DFT results

At the DFT (r2SCAN) level, CaAuZn₁₁ in C2/m shows a ħω_p of 5.98 eV, an rms Fermi velocity ⟨v_F²⟩^(1/2) of 7.87 ×10⁵ m/s, a resistivity–mean free path product (ρλ) of 11.7 ×10⁻¹⁶ Ω m², a min. plasma freq. of 5.35 eV, a largest principal plasma frequency of 6.71 eV and a resistivity × MFP along the best axis of 10.2 ×10⁻¹⁶ Ω m².
At the DFT (r2SCAN) level, Ba₂Ta₅Nb₁₀O₃₂ in P-1 shows a shear modulus of 73 GPa and a Young's modulus of 187 GPa.
According to PBEsol + SOC, La₅PtSe₄ in I4/mmm has a ħω_max of 23 meV.
At the DFT (r2SCAN) level, La2Au4SnSb in P-3m1 shows an imaginary part of the dielectric constant due to interband transitions at 3 eV of 13 and an imaginary part of the dielectric constant due to interband transitions at 5 eV of 6.6.
At the r²SCAN+rVV10 level, a free-standing 2D crystal of Mg₂VI₆ in C2/m (2 layers) shows a cleavage energy E_cl of 0.21 J m⁻².
According to r²SCAN+rVV10, amorphous Ta84Ba16 oxide (remark: a learned potential made the glass; this method failed its lab check; its conductivities tend to be low) has a thermal conductivity (Allen-Feldman, 600 K) of 0.682 W m⁻¹ K⁻¹.
At the HSE06 + SOC level, holes in Ti7Sn3O20 in Cmmm shows a thermopower at 600 K for a doping level of 1e+18 cm⁻³ of 651 uV/K, a thermopower at 600 K for a doping level of 1e+19 cm⁻³ of 453 uV/K, a thermopower at 600 K for a doping level of 1e+20 cm⁻³ of 260 uV/K and a thermopower at 600 K for a doping level of 1e+21 cm⁻³ of 99 uV/K.
At the DFT (PBEsol) level, Zr₃ZnC in Pm-3m shows a DOS near E_F (about ±0.2 eV) of 0.499 states/eV per atom, a Hill shear modulus of 93.49 GPa, a polycrystalline Young's modulus (Hill) of 229.9 GPa, an elastic constant C11 of 315.1 GPa, an elastic constant C12 of 55.10 GPa and an elastic constant C44 of 74.78 GPa.
At the r²SCAN shifted to the HSE06 gap level, Ca4Cu5O10 in Cmme shows a calculated energy difference ΔE (absorption onset minus band gap) of 0.06 eV, a threshold energy for direct absorption of 10 per micrometer of 1.92 eV, a direct-transition absorption coefficient α(589 nm) of 14 per μm and an ideal solar cell efficiency for a 0.5 μm thick absorber with direct absorption only of 24.1 %.
At the DFT (r2SCAN) level, NdOs₂B₂ in Fddd shows a reflectance at 450 nm of 43 %, a reflectance at 550 nm of 52 %, a reflectance at 633 nm of 54 % and a reflectance at 650 nm of 54 %.
At the DFT (r2SCAN) level, YRh₂NiB in P4/mmm (+1% uniaxial strain along [100]) shows a volume of 13.9 Å3/atom.
At the DFT (r2SCAN) level, KNiU₂S₄ in Cmcm shows a first-neighbor distance r(Ni–S) of 2.26 Å, a first-neighbor distance r(U–S) of 2.67 Å and a first-neighbor distance r(K–S) of 3.14 Å.
At the r²SCAN+rVV10 level, RbFe₂Se₃ in Cmcm (at 300 K) shows a phononic part of the thermal conductivity of 1.1 W m⁻¹ K⁻¹, a k_L (no isotope scattering) of 1.2 W m⁻¹ K⁻¹, a lattice thermal conductivity at a grain size of 100 nm of 1.0 W m⁻¹ K⁻¹, a lattice thermal diffusivity α_L of 0.76 mm²/s, an isochoric heat capacity per unit volume of 1.51 MJ/(m³ K) and a C_v-weighted anharmonic phonon linewidth as % of frequency of 2.2.
At the DFT (r2SCAN) level, a configurationally random alloy of Y₀.₂₅Sc₀.₇₅Ni₄As₂ in P4₂/mnm shows a ΔH_mix of 0.6 meV/atom, an interaction parameter Ω of 0.021 eV per shared site, a ρ of 7.84 g/cc and a relative volume deviation from Vegard's law of 0.0 %.
At the r²SCAN+rVV10 level, InTeBr in P2₁/c shows a specific heat capacity at constant volume c_V (T = 298 K) of 0.226 J/g·K.
According to r²SCAN+rVV10, CoNiCu₃Al₅ in P4mm has a volume of 12.3 Å3/atom.
According to optB86b-vdW, CuTe2Cl in Cmce has a ρ of 5.56 g/cc and an E_hull (compound itself excluded from the hull) of 18 meV/atom.
At the r²SCAN+rVV10 level, non-crystalline silicon bismuth oxide (Bi/(Si+Bi) = 0.39) (remark: a learned potential made the glass; this method failed its lab check; its conductivities tend to be low) shows a thermal conductivity (Allen-Feldman, 100 K) of 0.267 W m⁻¹ K⁻¹, a thermal conductivity (Allen-Feldman, 150 K) of 0.346 W m⁻¹ K⁻¹, a thermal conductivity (Allen-Feldman, 200 K) of 0.402 W m⁻¹ K⁻¹, a thermal conductivity (Allen-Feldman, 250 K) of 0.445 W m⁻¹ K⁻¹, a thermal conductivity (Allen-Feldman, 400 K) of 0.524 W m⁻¹ K⁻¹ and a thermal conductivity (Allen-Feldman, 500 K) of 0.554 W m⁻¹ K⁻¹.
According to DFT (r2SCAN), Sc₃HfIr₄ in I4/mmm has a η_Q(Hf) of 0.00.
At the r²SCAN+rVV10 with HSE06 band edges level, nitrogen on the phosphorus site (NP) in In₄AsP₃ in P-43m (in the growth that favours it most) shows a formation energy at the VBM for charge state 0 of 1.53 eV and a formation energy at the VBM for charge state -1 of 3.48 eV.
At the DFT (r2SCAN) level, LaPtAl in Pbcm shows a DOS(E_F) (with SOC) of 0.60 per eV per atom and a SOC-corrected cohesive energy of 5.26 eV atom⁻¹.
At the r²SCAN+rVV10 level, CaGa₂Te₄ in Cccm shows a zz component of the Ca electric-field-gradient tensor in its principal axis system of -0.77 ×10²¹ V/m², a η_Q(Ca) of 0.99, a Ca NQCC (absolute value) of 0.764 MHz, a highest Ca NQR frequency of 0.146 MHz, a zz component of the Ga electric-field-gradient tensor in its principal axis system of -1.13 ×10²¹ V/m² and a η_Q(Ga) of 0.87.
At the DFT (r2SCAN) level, Ir₅Sn₇ in I4mm (at 600 K) shows a third- to second-order force ratio F_3/F_2 in percent at classical thermal displacements of 24, a 4ph percentage of the scattering rate of heat-carrying modes of 10 and a coherence contribution to lattice thermal conductivity in percent of 20.
According to DFT (r2SCAN), Y₆C₂Te₃S in C2/m has a shear modulus of 58.1 GPa, a Young's modulus of 142 GPa, a Poisson's ratio (μ) of 0.22, a ρ of 5.78 g/cc, a bulk modulus of elasticity of 85.8 GPa and an A_U of 0.24.
At the DFT (r2SCAN) level, CuGa₅S₈ in P-42m (at 300 K) shows a third- to second-order force ratio F_3/F_2 in percent at classical thermal displacements of 18, a 4ph percentage of the scattering rate of heat-carrying modes of 9 and a coherence contribution to lattice thermal conductivity in percent of 2.
At the DFT (r2SCAN) level, Rb₃Cd₄F₁₂ in Im-3m shows an imaginary part of the dielectric constant due to interband transitions at 0.5 eV of 0.88, an imaginary part of the dielectric constant due to interband transitions at 0.75 eV of 0.23, an imaginary part of the dielectric constant due to interband transitions at 1 eV of 0.09, an imaginary part of the dielectric constant due to interband transitions at 1.25 eV of 0.26, an imaginary part of the dielectric constant due to interband transitions at 1.5 eV of 0.14 and an imaginary part of the dielectric constant due to interband transitions at 2 eV of 0.04.
According to DFT (r2SCAN), Sc₆O₂N in R-3 has a second-order elastic constant C11 of 201 GPa, a second-order elastic constant C12 of 68.1 GPa, a second-order elastic constant C13 of 49.2 GPa, a second-order elastic constant C33 of 241 GPa, a second-order elastic constant C44 of 65.3 GPa and a second-order elastic constant C14 of 9.6 GPa.
At the DFT (r2SCAN) level, Ba₆Sr₃Mg in P2₁/m shows a distance to the convex hull of 18 meV/atom, an E_coh per atom of 1.95 eV atom⁻¹ and a ρ of 3.21 g/cc.
At the r²SCAN+rVV10 level, AgBi₂GeTe₄ in P2/m shows an ε_1 at 633 nm of -14 and an ε_2 at 633 nm of 46.
According to rVV10, tetragonal CHN (at 4 GPa) has a volume of 10.0 Å3/atom.
Experimentally, ZnIn2S4 (P63mc) has a band gap of 2.29 eV (hexagonal layered, powder, UV-Vis diffuse reflectance). At the hybrid DFT (HSE06) level, hexagonal indium zinc sulfide in P6₃mc shows a calculated bandgap energy of 1.04 eV.
At the r²SCAN with HSE06 band edges level, promethium on the silver site (PmAg) in AgZnAlF₆ in P-31c (in the growth that favours it most) (remark: further charges may be stable) shows a formation energy (E_F = E_g/2) of 3.79 eV.